First-principles data

- PdRhBaGe2 (I-4m2): r2SCAN bulk modulus K 60 GPa
- C8H22MnSi2 (P-1): r2SCAN+rVV10 bulk modulus K 12 GPa
- Pd3Hf2Sc (P4/mmm): r2SCAN bulk modulus K 123 GPa
- Pb3Zn3TeO14P2 (P321): r2SCAN bulk modulus K 86 GPa
- Ba3In2P4 (C2/c): r2SCAN+rVV10 bulk modulus K 46 GPa
- Rh2Sc3Ge4 (C2/m): r2SCAN bulk modulus K 117 GPa
- Nb3AgO8 (C2/c): MACE-MPA-0 (machine-learned potential) bulk modulus K 101 GPa
- SrLaAuIn (F-43m): PBEsol bulk modulus K 51 GPa
- BiSc2 (I4/mmm): r2SCAN bulk modulus K 65 GPa
- strontium arsenide (P-3m1): PET-MAD-S 1.6 (machine-learned potential) (remark: doubtful: it relaxed to a cell whose proportions differ from the given one's by over 8%) bulk modulus K 31 GPa
- PtSe4 (P21/c): r2SCAN+rVV10 bulk modulus K 38 GPa
- ZrGd3O (Pm-3m): r2SCAN bulk modulus K 64 GPa
- Zr2HfUC4 (R3m): r2SCAN bulk modulus K 212 GPa
- TiMnPtAl (F-43m): r2SCAN bulk modulus K 208 GPa
- ZrCoSi (Pnma): r2SCAN bulk modulus K 165 GPa
- ZrMg6Y (P4/mmm): r2SCAN bulk modulus K 48 GPa
- vanadium disilicide (I4/mmm): r2SCAN bulk modulus K 187 GPa; vs experimental value: VSi2 (P6222): bulk modulus = 167.2 GPa (single crystal, Hill average of measured single-crystal elastic constants)
- Al2Pd9Hf (P4/mmm): r2SCAN bulk modulus K 184 GPa
- Ir3Ge7 (Im-3m): r2SCAN bulk modulus K 163 GPa
- aluminum arsenate (Cmmm): PET-OMat-S+D3(BJ) (machine-learned potential) bulk modulus K 217 GPa; vs experimental value: AlAsO4 (low-quartz type, P3121): bulk modulus = 36 GPa (single crystal, single-crystal X-ray diffraction in diamond-anvil cell)
- K3MoO3(PO4) (C2/m): r2SCAN bulk modulus K 39 GPa
- CsAuF5 (C2/m): PET-MAD-S 1.6 (machine-learned potential) bulk modulus K 23 GPa
- CuPt6Zr (P4/mmm): EAM (force field) bulk modulus K 201 GPa
- Ni3Fe4(PO4)6 (P-1): r2SCAN+U bulk modulus K 119 GPa
- Ta2CrO5N (P1): r2SCAN+U bulk modulus K 234 GPa
- Ga7TcSi7O24(PO4) (P1): r2SCAN bulk modulus K 113 GPa
- IrRhCaSi2 (I-4m2): r2SCAN bulk modulus K 142 GPa
- La4Ge2SSe (Cmmm): HSE06 bulk modulus K 67 GPa
- Hf(SO4)2·4H2O (Fddd): r2SCAN+rVV10 bulk modulus K 76 GPa
- Pb2SiSe4 (P21/c): r2SCAN+rVV10 bulk modulus K 21 GPa
- Pd4Sc3Ca (P4/mmm): r2SCAN bulk modulus K 95 GPa
- PtC4O2N2H10Cl2 (P-1): r2SCAN+rVV10 bulk modulus K 15 GPa